Simulation summary

As measured, InSe (gamma (layered), R3m) has a highest zone-centre phonon of 227 cm⁻¹ (Raman). With r2SCAN, we obtain for rock-salt indium monoselenide (space group No. 225) (remark: without LO-TO splitting) a highest zone-center phonon of 92 cm-1.

With r2SCAN, we obtain for Mn3CoAs2 (space group P-4m2) a shear modulus of 48.0 GPa, a Young's modulus of 123 GPa, a Poisson ratio of 0.28, a density of 6.94 g/cm³, a hydrostatic bulk modulus of 92.4 GPa and a universal anisotropy index of 0.15.

Calculations on Cu₂CdSiTe₂Se₂ (space group No. 42) with r²SCAN and r²SCAN+rVV10 yield a static dielectric constant of 12.1.

With r2SCAN, we obtain for DyPtGe (space group No. 62) a field gradient Vzz (Ge) of 6.89 ×10²¹ V/m², a field gradient's asymmetry (Ge) of 0.12, a quadrupole coupling size (Ge) of 32.6 MHz and a highest NQR line (Ge) of 5.43 MHz.